C6H12N2O2S (P-1) by r2SCAN+rVV10 -> elastic tensor component C11 24.2 GPa, elastic tensor component C12 6.7 GPa, elastic tensor component C13 9.8 GPa, elastic tensor component C22 33.0 GPa, elastic tensor component C23 6.3 GPa, elastic tensor component C33 23.1 GPa
Ba2Ag2US5 (C2/m) by r2SCAN+rVV10 -> magnetisation μ0M 0.093 T
VPd3Pt4 (C2/m) by r2SCAN (remark: metallic, and in good metals electrons carry most of the heat) -> Pugh's ratio B/G 2.62, longitudinal speed of sound 4.62 km/s, transverse sound velocity 2.32 km/s, mean acoustic wave velocity 2.61 km/s, θD 316 K, glass limit of κ_lat 0.86 W m⁻¹ K⁻¹
D022 VAl3 (I4/mmm), electrons by r2SCAN+SOC (remark: The undoped crystal's own electrons and holes change the coefficient by 10 μV/K or more up to 10²⁰ per cm³ at 300 K, up to 10²¹ at 600 K and up to 10²¹ at 900 K, and the second set's often at heavier doping and lower temperature too. Those values, of which some even have their sign reversed, hang on the overlap, and on giving electrons and holes the same relaxation time. HSE06 gives these bands no gap) -> maximum power factor per unit relaxation time (PF/τ) at 300 K 2.7 ×10¹⁰ W/(m K² s), maximum power factor per unit relaxation time (PF/τ) at 600 K 7.7 ×10¹⁰ W/(m K² s), maximum power factor per unit relaxation time (PF/τ) at 900 K 9.4 ×10¹⁰ W/(m K² s)
post-perovskite CaPtO3 by G0W0 with the Bethe-Salpeter equation (from r2SCAN) (remark: estimated for the indirect exciton, with the direct one at 2.48 eV) -> computed G0W0+BSE optical gap 2.33 eV
ZrSHCl (R3m), sheet, 2 layers by rev-vdW-DF2 -> cleaving energy 0.39 J/m2
Y6AlGaCN (F-43m) by r2SCAN -> DOS within ~0.4 eV of EF 0.286 states/eV per atom, highest Γ-point phonon frequency of the simulation cell 491.7 1/cm, enthalpy of mixing ΔH_mix from the Fm-3m end members Y6AlGaN2 and Y6AlGaC2 -12.07 meV per atom
PtIn7GeO8 (F-43m) by r2SCAN -> Bader volume averaged over Pt sites 26.6 Å^3, Bader volume averaged over In sites 17.3 Å^3, Bader volume averaged over Ge sites 7.9 Å^3, Bader volume averaged over O sites 13.9 Å^3
CrVWO6 (P42nm) by r2SCAN -> crystallographic density Dx 6.77 g cm⁻³, decomposition energy (negative if stable) -2 meV per atom, E_coh per atom 6.16 eV per atom
KTbS2 (R-3m), S vacancy (V_S) by r2SCAN+rVV10 with HSE06 band edges (remark: further charges may be stable) -> unpaired electron count at charge +2 0.00, unpaired electron count at charge +1 1, unpaired electron count at charge 0 0.00
CdPb2S3 (Immm) by HSE06 -> ΔHf -0.58 eV per atom
HgZn2Te3 (Cc), interstitial Te, in the growth that favours it most by r2SCAN+rVV10 with HSE06 band edges -> energy of formation for net charge +2 with the electron chemical potential at the VBM 2.04 eV, energy of formation for net charge +1 with the electron chemical potential at the VBM 2.15 eV, energy of formation for net charge 0 with the electron chemical potential at the VBM 2.43 eV, energy of formation for net charge -1 with the electron chemical potential at the VBM 4.25 eV, energy of formation for net charge -2 with the electron chemical potential at the VBM 5.78 eV
Pd13Te2 (P-1) by r2SCAN -> volume 15.8 Å³ per atom
LuWO4Cl (C2/m) by r2SCAN -> n-type DOS effective mass 1.4 m_e, effective conduction band density of states (300 K) 4.3e+19 cm⁻³, ΔE to next CB 0.42 eV, effective mass of holes 1.7 m_e, valence-band density-of-states effective mass 9.1 m_e, effective valence band density of states (300 K) 6.9e+20 cm⁻³
ordered AlAs0.5P0.5 (P-4m2), Al vacancy (V_Al) by r2SCAN with HSE06 band edges (remark: further charges may be stable) -> unpaired electron count at charge +3 0.00, unpaired electron count at charge +1 0.00, unpaired electron count at charge -1 2, unpaired electron count at charge -2 1
C14H16N2O5S (P-1) by r2SCAN+rVV10 shifted to the HSE06 gap -> index of refraction at 589 nm for light polarized 24° from the c-axis 1.51, refractive index at 589 nm in a direction 29° from the a axis 1.89, real part of the refractive index at 589 nm with the electric field 30° off the b axis 2.00
AgCuTiTe3 (C2/m) by r2SCAN+rVV10 -> crystallographic density Dx 6.79 g cm⁻³, decomposition energy (negative if stable) 37 meV per atom, E_coh per atom 3.72 eV per atom
W3Ta/a-SiO2 by r2SCAN with HSE06 band edges (remark: a learned potential made the glass; doubtful) -> φBp 5.069 eV
TbHo3S6 (P21/m), Cl-for-S substitution (Cl_S), 2e site, x = 0.81, y = 0.25, z = 0.25, in the growth limit that most favours the defect by r2SCAN with HSE06 band edges -> formation energy (EF = Eg/2) -0.68 eV
Cs2PuO2Br4 (C2/m) by SevenNet-0 (machine-learned potential) -> ΔHf -1.99 eV per atom
Ti3W3Al2 (R32), (10-10) surface plane, 8.2 Å thin film by HSEsol (remark: doubtful: it includes the strain energy of another functional's geometry) -> surface energy γ 2.56 J/m2
Ga3BN2P2 (P3m1), (11-20) surface plane, 6.7 Å thin film by WC -> surface electron affinity (EA) 4.06 eV
Zr2Ag (I4/mmm) by vdW-DF2 -> ΔHf -0.11 eV per atom
Pm-3m Ti3AlC(100) on I41md TaAs(001) by r2SCAN+rVV10 -> shortest distance across the interface 2.10 angstrom, contact potential difference (CPD) -0.05 eV
HfVCr (Imma) by r2SCAN -> mean Cr spin moment together with the spin it induces in its surroundings 1.55 μB
Cu11V6O26 (P-1) by r2SCAN+U -> lowest optical phonon frequency 54 1/cm
Si3N4, La migration by the interstitial mechanism, β-phase, charge +3 by RPA+ on HSE06's orbitals (remark: this method missed its lab check) -> migration energy along the [0 0 1] direction 0.34 eV
Zr4C2PSe (P-6m2) by PBEsol -> DOS within ~0.4 eV of EF 0.369 states/eV per atom
lithium metatantalate (LiTaO3) (P4/mbm) by r2SCAN -> energy above the convex hull 104 meV per atom, E_coh per atom 6.45 eV per atom, crystallographic density Dx 6.91 g cm⁻³, ΔHf (incl. SOC) -2.839 eV per atom [experiment: LiTaO3 (rhombohedral, R3c): formation enthalpy -1416 kJ/mol (powder, 298 K, oxide melt solution calorimetry with thermochemical cycle); LiTaO3 (trigonal, R3c): density 7.45 g/cm³ (single crystal, 298 K)]
In2Ga2AlSb5 (R3m) by r2SCAN (remark: without LO-TO splitting) -> highest Γ-point phonon frequency 316 1/cm
CsAgCl4 (C2/c) by r2SCAN+rVV10 -> computed VBM–CBM gap 1.22 eV
BaZn2Si2O7 (Cmcm), holes by r2SCAN+SOC -> maximum power factor per unit relaxation time (PF/τ) at 300 K 7.0 ×10¹⁰ W/(m K² s), maximum power factor per unit relaxation time (PF/τ) at 600 K 12 ×10¹⁰ W/(m K² s), maximum power factor per unit relaxation time (PF/τ) at 900 K 14 ×10¹⁰ W/(m K² s)